First-principles data

Formula & Space group & Case & Method & Remark & Result & experimental value \\
\hline
LiPmTe2 & R-3m & - & r2SCAN+rVV10 shifted to the HSE06 gap & 4f levels left out & computed blueshift of the absorption onset from the bandgap 1.31 eV; lowest photon energy with direct absorption coefficient α_dir ≥ 10 μm⁻¹ 2.71 eV; 589 nm absorption coefficient due to k-conserving transitions 0.00 per μm; ideal PCE at 0.5 μm absorber thickness (direct transitions only) 4.1 % & - \\
Y3MgAu4 & R-3m & - & r²SCAN & - & reflectance at 450 nm 38 %; reflectance at 550 nm 47 %; reflectance at 633 nm 62 %; reflectance at 650 nm 64 % & - \\
SiS2 & C2221, no. 20 & - & GW (G₀W₀@PBEsol) & - & computed energy band gap 4.04 eV & - \\
SnTa2O6 & C2/m, no. 12 & - & GW (G₀W₀@r2SCAN) & - & computed energy band gap 3.98 eV & - \\
Fm-3m Rh2P(110) on P4mm PbTiO3(100), fit 2 & - & - & r2SCAN+rVV10 with HSE06 band edges & this method failed a lab check: a barrier's change between two metals on one substrate & Ec − EF at the interface 0.761 eV; EF − Ev at the interface 2.10 eV & - \\
Ac2NBr3 & Ibam, no. 72 & - & r2SCAN+rVV10 & - & m*h,b 1.6 m₀; a-axis hole mass mh,a 1.7 m₀; hole effective mass along c 3.4 m₀ & - \\
AgCu4NiAl2 & Pm, no. 6 & - & GGA-PBEsol & - & ΔEf -0.18 eV atom⁻¹ & - \\
UCoGa5 & P4/mmm, no. 123 & - & optB88-vdW & - & density of electronic states g(E) within roughly 0.2 eV on either side of the Fermi level 0.597 states/eV per atom & - \\
MgPdCuAu & F-43m, no. 216 & - & r²SCAN & - & Fermi-level density of states 0.33 per eV per atom & - \\
Pb5CdS3Te3 & P3m1 & - & r²SCAN & - & ΔEf -0.55 eV atom⁻¹ & - \\
Hg2SiO4 & Fddd, no. 70 & - & r²SCAN & - & shear modulus G 23 GPa; tensile modulus 63 GPa & - \\
In0.57Zn0.43O1.285 glass & - & - & r2SCAN+rVV10 & a learned potential made the glass & density d 6.41 g/cc & - \\
Ti5V3 & P4/mmm, no. 123 & - & r2SCAN-L & - & ΔEf 0.12 eV atom⁻¹ & - \\
Cs2RuCl4F2 & I4/mmm, no. 139 & - & r2SCAN+rVV10 & - & energy above the convex hull 14 meV per atom; cohesive energy per atom 3.65 eV atom⁻¹; ρ_calc 3.72 g/cc & - \\
Ba3Zn3Bi4 & Pnma & - & r²SCAN & - & ΔEf -0.70 eV atom⁻¹ & - \\
CuInSeS & Cc, no. 9 & (010) surface, Se termination above In & r²SCAN & - & shift of the outer Se atoms toward the vacuum, relative to the slab midplane 0.01 angstrom & - \\
ZnAlVO4 & Imma, no. 74 & - & r2SCAN+U & - & root mean square displacement (RMSD) of V along the crystallographic a axis at 298 K 0.061 angstrom; rms displacement of V along the b axis at 298 K 0.058 angstrom; rms displacement of V along c at 298 K 0.056 angstrom; root mean square displacement (RMSD) of O along the crystallographic a axis at 298 K 0.065 angstrom; rms displacement of O along the b axis at 298 K 0.068 angstrom; rms displacement of O along c at 298 K 0.068 angstrom & - \\
TaV6Ru5 & Immm, no. 71 & - & r²SCAN & - & Curie temperature TC 100 K; magnetic transition temperature from mean-field theory (MFT) 112 K; Weiss constant θ 111 K; magnon band width 291 meV & - \\
Tl3SnV4O16 & Pmm2, no. 25 & - & r²SCAN & the magnetic order is undecided & highest magnetic moment on any atom 0.33 μ_B; volume magnetization μ0M 0.04 T; Fermi-level spin polarization magnitude 62 %; lowest energy among non-FM spin configurations, referenced to FM 4 meV per magnetic atom & - \\
WCo3 & P-6m2, no. 187 & dilute Si impurity & r²SCAN & it replaces W; Another defect let the crystal relax to a form that is 4 meV per atom lower, so the crystal may be unstable, though in a metal so small a gain may come from the sampling of k-points & solution energy at the solubility limit -1.46 eV; volume change ΔV -4.9 Å³ per solute atom & - \\
LiTlI2 & Cmcm & - & r²SCAN & - & orientationally averaged electronic relative permittivity εr,∞ 4.254; long-wavelength refractive index n∞ averaged over polarisation directions 2.062 & - \\
HfCoNi4 & F-43m & - & r²SCAN & - & ΔEf -0.29 eV atom⁻¹ & - \\
Tl4S3 & P21/c, no. 14 & - & r2SCAN+rVV10 & - & 44 component of the elastic stiffness tensor in Voigt notation 6.7 GPa; 55 component of the elastic stiffness tensor in Voigt notation 15.5 GPa; 66 component of the elastic stiffness tensor in Voigt notation 7.5 GPa; 15 component of the elastic stiffness tensor in Voigt notation -1.6 GPa; 25 component of the elastic stiffness tensor in Voigt notation -4.3 GPa; 35 component of the elastic stiffness tensor in Voigt notation -0.4 GPa & - \\
Ga3AlP4 & I-42m, no. 121 & point defect v(P) & HSE & further charges may be stable & (3+/+) charge transition level above the VBM 0.23 eV; (3+/+) charge transition level below the CBM 2.06 eV; (+/−) charge transition level above the VBM 1.35 eV; (+/−) charge transition level below the CBM 0.94 eV; (−/3−) charge transition level above the VBM 2.28 eV; (−/3−) charge transition level below the CBM 0.01 eV & - \\
ErPO4 & I41/amd, no. 141 & - & r²SCAN & - & closest P–O contact distance 1.54 angstrom; closest Er–O contact distance 2.28 angstrom & - \\
Bi2TeO6(010)/Sr2ZnN2(001) interface & - & - & r2SCAN+rVV10 & - & work of separation W_sep 1.56 J/m²; d_min (film–substrate) 2.54 angstrom; interface dipole Δ 3.90 eV & - \\
Rb2NpSi3O9 & P63/m, no. 176 & - & r²SCAN & - & hole effective mass along c 5.0 m₀ & - \\
Al3AsSe3 & Cm, no. 8 & T = 600 K & r2SCAN+rVV10 & - & median heat-carrier speed in the most thermally conductive direction 1.7 km/s; τ_median of heat carriers along the axis of largest κ 8.6 ps & - \\
BaMg2P2O8 & P-3, no. 147 & -1% equibiaxial strain in (0001) & HSE06+BSE & - & binding energy Eb of the lowest-energy direct exciton 1.182 eV; EX (lowest bright state) 5.560 eV; real part of the complex refractive index at 589 nm with excitonic effects 1.629 & - \\
Ca2CrRuO6 & C2/m, no. 12 & - & r²SCAN & - & Curie temperature TC 430 K; magnetic transition temperature from mean-field theory (MFT) 595 K; Weiss constant θ -625 K; magnon band width 123 meV & - \\
HfNiAs & Pnma, no. 62 & - & r²SCAN & - & 44 component of the elastic stiffness tensor in Voigt notation 103 GPa; 55 component of the elastic stiffness tensor in Voigt notation 70.7 GPa; 66 component of the elastic stiffness tensor in Voigt notation 69.2 GPa & - \\
orthorhombic SrPbO3 & Pnma, no. 62 & - & optB88-vdW & - & cell parameter a 6.091 angstrom; lattice parameter b 8.423 angstrom; c-axis lattice parameter 5.921 angstrom & a = 5.951 Å (powder X-ray diffraction, on the paper's own axes) \\